Calculated properties

AuAsSe (space group Pca2_1), at T = 300 K by r²SCAN+rVV10 => median free path of the heat carriers 68 nm, median speed of heat-carrying phonons 1.8 km/s, thermal-conductivity-weighted median phonon lifetime 36 ps
Mg2Zn6Ga (space group P-3m1) by r²SCAN => V/N 16.3 Å³/atom
PtCu3 (space group P4/nmm), under biaxial strain of -2.4% in the (001) plane by PET-MAD-S 1.6 (machine-learned potential) => V/N 12.4 Å³/atom
Ag5Au3S4 (space group P1) by r²SCAN => effective mass of holes at 5° to the ac-plane normal 0.69 m0, m* of holes at 8° from the a-axis 2.3 m0, hole eff. mass (7° from ab-plane normal) 8.6 m0
Ag2SnSe3 (space group Imm2), Se 3d photoelectron line, reference: 2H-NbSe2, in space group 194 by r²SCAN => E_B referred to the Fermi level 54.09 eV, ΔBE 0.99 eV, core-level binding energy shift due to initial-state effects 0.71 eV, final-state contribution to the core-level shift 0.28 eV
Ba2NiUO6 (space group Fm-3m), at 300 K by r²SCAN+U => 50% quantile of the κ_L-weighted phonon frequency distribution 72 cm^-1, 90% quantile of the κ_L-weighted phonon frequency distribution 293 cm^-1
Zn2FeAl3O8 (space group R-3m) by r²SCAN+U => ⟨V_Bader⟩(Zn) 10.4 Å^3, ⟨V_Bader⟩(Fe) 7.4 Å^3, ⟨V_Bader⟩(Al) 3.2 Å^3, ⟨V_Bader⟩(O) 12.4 Å^3
K2NaBP2 (space group C2/m) by AM05 => V/N 27.2 Å³/atom [experiment: volume 27.16 Å³/atom (diffraction)]
Ta4N5 (space group I4/m) by r²SCAN => Ta 5d PDOS per atom integrated over occupied states 3.1, DOS-weighted average of E − E_F over occupied Ta 5d states -5.04 eV, N 2p PDOS per atom integrated over occupied states 4.1, DOS-weighted average of E − E_F over occupied N 2p states -5.79 eV
TlMgRuF6 (space group Cm) by r²SCAN => closest Mg–F contact distance 1.94 Å, closest Ru–F contact distance 1.97 Å, closest Tl–F contact distance 2.78 Å
ZrNiPdAl (space group P-3m1) by r²SCAN => V/N 15.8 Å³/atom
Bi2OS2 (space group C2/m), at T = 300 K by r²SCAN+rVV10 => κ_L ∥ a (within one 100 nm grain) 0.82 W m-1 K-1, lattice thermal conductivity κ_L of an individual 100 nm crystallite along the b axis 3.9 W m-1 K-1, lattice contribution to the thermal conductivity along c within one grain of size 100 nm 0.94 W m-1 K-1
praseodymium oxybromide (PrOBr) (space group P4/nmm) by r²SCAN => density-of-states mass of conduction electrons 1.7 m0, 300 K effective density of conduction-band states N_C 5.5e+19 cm^-3, energy of the next conduction band above the lowest one 0.00 eV, effective mass of holes 1.8 m0, valence band DOS mass 5.8 m0, valence-band effective DOS at 300 K 3.5e+20 cm^-3
BaNiS2 (space group P4/nmm) by r²SCAN (remark: has imaginary modes; may be too low, without LO-TO splitting) => largest phonon frequency in the Brillouin zone 313 cm^-1
IrCu2Al3 (space group P-3m1) by mBEEF => ΔH_f -0.60 eV per atom
film of BaMoO3(110) [Pm-3m] on LaInO3(100) [Pnma] by r²SCAN+rVV10 (remark: this method failed a lab check: work of separation) => ideal work of separation (W_sep) 2.76 J m-2
CaMn4O8 (space group P2_1/c), element: O, hole: whole by r²SCAN, with a whole hole => energy of the first inflection in the oxygen K-edge XANES in the full core-hole (FCH) approximation 529.6 eV, O K-edge first-peak energy with a full core hole 530.4 eV, O K-edge XANES first-peak cross section (full core hole) 0.905 Mb, energy of the strongest O K-edge peak (full core hole) 542.6 eV
K2Be2O3 (space group P21/c) by r²SCAN => ΔH_f -2.30 eV per atom
Ba2NiZrS5 (space group Cmc2_1) by r²SCAN+rVV10 => energy above the convex hull 55 meV atom⁻¹, cohesive energy per atom 5.22 eV per atom, density 4.42 g/cm^3
La4AuAsTe2 (space group P2/m) by r²SCAN+rVV10 => on-site magnetic moment m_Au 0.04 μB
Ag2Al2TeS3 (space group C2), negative charge carriers (e⁻) by r²SCAN+SOC => thermopower S with 1e+18 carriers/cm³ at 900 K -454 uV/K, thermopower S with 1e+19 carriers/cm³ at 900 K -260 uV/K, thermopower S with 1e+20 carriers/cm³ at 900 K -102 uV/K
LiAl(CO3)2 (space group R-3) by the RPA on formation and cohesion (on r²SCAN's orbitals) => RPA energy of formation ΔE_f -2.12 eV per atom, RPA atomization energy per atom 5.48 eV per atom
Al5P2As2Sb (space group R3m) by PBEsol => calculated VBM–CBM gap 0.21 eV
rhombohedral LaCuO3, Na incorporated on the Cu sublattice, substituted fraction x = 1/8 by r²SCAN+SOC => average DOS within approximately ±0.4 eV of the Fermi level 0.198 states/eV per atom